r²SCAN gives Gd2GeO5 [C2/c] a phonon entropy at 50 K of 16.0 J/(mol K), a phonon entropy at 100 K of 52.0 J/(mol K), a phonon entropy at 200 K of 122.4 J/(mol K), a phonon entropy at 298 K of 179.2 J/(mol K), a phonon entropy at 600 K of 300.0 J/(mol K) and a phonon entropy at 1000 K of 396.8 J/(mol K). r²SCAN+rVV10 predicts that Tl2Cu3Br8 [C2/m] has an E_above_hull of 92 meV/atom, a cohesion energy of 2.72 eV per atom, a D(E_F) of 0.39 per eV per atom, a γ_bare of 11.8 mJ/(mol K²), a density ρ of 5.48 g/cm³ and a formation enthalpy with spin-orbit coupling of -0.469 eV per atom. r²SCAN gives SnZnO2 [C2/m] a C_V at 50 K of 22.0 J/(mol K), a C_V at 100 K of 43.6 J/(mol K), a C_V at 200 K of 71.2 J/(mol K), a C_V at 298 K of 83.6 J/(mol K), a C_V at 600 K of 95.2 J/(mol K) and a C_V at 1000 K of 98.0 J/(mol K). r²SCAN gives Ti3Cu2Al [P4/mmm] an E_above_hull of 59 meV/atom, a cohesion energy of 4.44 eV per atom, a D(E_F) of 0.64 per eV per atom, a γ_bare of 9.00 mJ/(mol K²) and a density ρ of 5.54 g/cm³. PBEsol+DMFT predicts that Cu3CrTe4 [P-43m] has an electronic heat capacity coefficient of 60.928 mJ/(mol K²). PET-MAD, harmonic, on a structure that the potential relaxed and DFT didn't predicts that Zr3AlN5 [C2/m] has an ω_upper/ω_lower of the lowest phonon gap (MLIP, 1 if none) of 1, a ZPE (MLIP) of 74.0 meV/atom and a vibrational entropy at 298 K from a machine-learning potential of 147.6 J/(mol K). a learned potential, harmonic, at constant volume, without any electrons' part, on a structure that the potential relaxed and DFT didn't gives La2PtGe [Amm2] a MLIP harmonic C_V(298 K) of 97.6 J/(mol K). r²SCAN+U gives Co5Cu3Sr7BaO24 [Cm] an E_above_hull of 108 meV/atom, a D(E_F) of 0.46 per eV per atom, a γ_bare of 43.2 mJ/(mol K²) and a density ρ of 5.88 g/cm³. r²SCAN gives YRu4P12 [Im-3] an E_above_hull of 50 meV/atom, a cohesion energy of 4.83 eV per atom, a D(E_F) of 0.24 per eV per atom, a γ_bare of 9.7 mJ/(mol K²) and a density ρ of 5.50 g/cm³. PBEsol+DMFT predicts that Mn2Co2Al7 [C2/m] (-2% biaxial strain in the (001) plane) has an electronic heat capacity coefficient of 66.69 mJ/(mol K²). r²SCAN gives GaFePt2 [P4/mmm] an E_above_hull of 69 meV/atom, a cohesion energy of 5.17 eV per atom, a D(E_F) of 0.49 per eV per atom, a γ_bare of 4.60 mJ/(mol K²), a density ρ of 14.98 g/cm³ and a formation enthalpy with spin-orbit coupling of -0.432 eV per atom. r²SCAN predicts that Ir5MoNb4 [P4/mmm] has an E_above_hull of 24 meV/atom, a cohesion energy of 7.22 eV per atom, a D(E_F) of 0.77 per eV per atom, a γ_bare of 18.1 mJ/(mol K²), a density ρ of 15.2 g/cm³ and a formation enthalpy with spin-orbit coupling of -0.526 eV per atom. r²SCAN predicts that Sn2In4Ba [P42/mnm] has an E_above_hull of 85 meV/atom, a cohesion energy of 2.87 eV per atom, a D(E_F) of 0.36 per eV per atom, a γ_bare of 5.88 mJ/(mol K²), a density ρ of 6.53 g/cm³ and a formation enthalpy with spin-orbit coupling of -0.282 eV per atom. r²SCAN+rVV10 predicts that Nb3Rb2Cl9 [C2/m] has a C_V at 50 K of 101 J/(mol K), a C_V at 100 K of 207 J/(mol K), a C_V at 200 K of 297 J/(mol K), a C_V at 298 K of 323 J/(mol K), a C_V at 600 K of 343 J/(mol K) and a C_V at 1000 K of 347 J/(mol K). r²SCAN predicts that GaPtV [Cmmm] has an E_above_hull of 60 meV/atom, a cohesion energy of 4.97 eV per atom, a D(E_F) of 0.44 per eV per atom, a γ_bare of 3.12 mJ/(mol K²), a density ρ of 12.09 g/cm³ and a formation enthalpy with spin-orbit coupling of -0.555 eV per atom. r²SCAN+rVV10 predicts that NiBi2 [C2/m] has an E_above_hull of 1 meV/atom, a cohesion energy of 3.33 eV per atom, a D(E_F) of 0.45 per eV per atom, a γ_bare of 3.21 mJ/(mol K²), a density ρ of 11.24 g/cm³ and a formation enthalpy with spin-orbit coupling of 0.049 eV per atom. r²SCAN+rVV10, harmonic, at constant volume gives Zn4SeS3 [P-43m] a C_v (r2SCAN, harmonic, T = 298 K) of 181.6 J/(mol K). r²SCAN predicts that Zr2RuRh [P4/mmm] has an E_above_hull of 41 meV/atom, a cohesion energy of 6.53 eV per atom, a D(E_F) of 0.69 per eV per atom, a γ_bare of 6.52 mJ/(mol K²) and a density ρ of 9.18 g/cm³. r²SCAN gives Ni3PS [P21/m] an E_above_hull of 69 meV/atom, a cohesion energy of 4.50 eV per atom, a D(E_F) of 0.77 per eV per atom, a γ_bare of 9.05 mJ/(mol K²) and a density ρ of 5.80 g/cm³. GGA-PBEsol predicts that LaTeF [P-6m2] has an entropy (298.15 K) of 108.18 J/(mol K). r²SCAN gives ScYCSe [P-6m2] an E_above_hull of 37 meV/atom, a cohesion energy of 5.93 eV per atom, a D(E_F) of 0.016 per eV per atom, a γ_bare of 0.16 mJ/(mol K²) and a density ρ of 5.09 g/cm³. r²SCAN predicts that Ca2PdAu [P21/m] has an E_above_hull of 0.0 meV/atom, a cohesion energy of 3.71 eV per atom, a D(E_F) of 0.35 per eV per atom, a γ_bare of 3.28 mJ/(mol K²), a density ρ of 6.57 g/cm³ and a formation enthalpy with spin-orbit coupling of -0.786 eV per atom. r²SCAN predicts that BaRh5Si3 [Cmcm] has an E_above_hull of 94 meV/atom, a cohesion energy of 5.55 eV per atom, a D(E_F) of 0.81 per eV per atom, a γ_bare of 17.28 mJ/(mol K²) and a density ρ of 8.01 g/cm³. r²SCAN+rVV10 predicts that amorphous 53.8La2O3–34.9Ta2O5–11.3BaO (mol%) (remark: a learned potential made the glass) has a S_vib(300 K) of 2.90 k_B per atom and a zero-point energy of 59.0 meV/atom. r²SCAN, quasi-harmonic to first order, at constant pressure, with the electrons' part, if any gives CaCu5-type lanthanum pentanickel (LaNi5) [P6/mmm] a r2SCAN isobaric heat capacity at room temperature of 146.4 J/(mol K). In experiments on it, the heat capacity is 155 J/(mol K) (298.15 K, calorimetry). PBEsol+DMFT predicts that Ni5Ag3 [Fmmm] (-3.6% uniaxial strain along [100]) has an electronic heat capacity coefficient of 126.00 mJ/(mol K²). r²SCAN predicts that SnAg3 [Pm-3m] has an E_above_hull of 43 meV/atom, a cohesion energy of 2.92 eV per atom, a D(E_F) of 0.29 per eV per atom, a γ_bare of 2.76 mJ/(mol K²), a density ρ of 9.73 g/cm³ and a formation enthalpy with spin-orbit coupling of 0.046 eV per atom. Experimentally, SnAg3 (Cu3Ti type (oP8), Pmmn) has a density of 9.93 g/cm³. Experimentally, SnAg3 (Pmmn) has a formation enthalpy of -18.8 kJ/mol (extrapolated from measurements at 327 to 427 K, at 298 K, by electromotive force measurements). r²SCAN gives IrCo5Mn6 [Immm] an E_above_hull of 64 meV/atom, a cohesion energy of 4.35 eV per atom, a D(E_F) of 0.71 per eV per atom, a γ_bare of 20.2 mJ/(mol K²), a density ρ of 9.47 g/cm³ and a formation enthalpy with spin-orbit coupling of -0.174 eV per atom. r²SCAN gives Zr6FeN4 [Cmcm] an E_above_hull of 26 meV/atom, a cohesion energy of 6.72 eV per atom, a D(E_F) of 0.38 per eV per atom, a γ_bare of 9.8 mJ/(mol K²) and a density ρ of 7.13 g/cm³. PBEsol+DMFT predicts that LaNi2GeN [Cmcm] has an electronic heat capacity coefficient of 6.200 mJ/(mol K²). r²SCAN gives Au8Y [I4/mmm] an E_above_hull of 62 meV/atom, a cohesion energy of 3.79 eV per atom, a D(E_F) of 0.34 per eV per atom, a γ_bare of 7.20 mJ/(mol K²), a density ρ of 16.55 g/cm³ and a formation enthalpy with spin-orbit coupling of -0.286 eV per atom. PET-MAD, harmonic, at constant volume, on a structure that the potential relaxed and DFT didn't gives Cu2Zn3O4 [Pca21] a MLIP harmonic C_V(298 K) of 181.8 J/(mol K).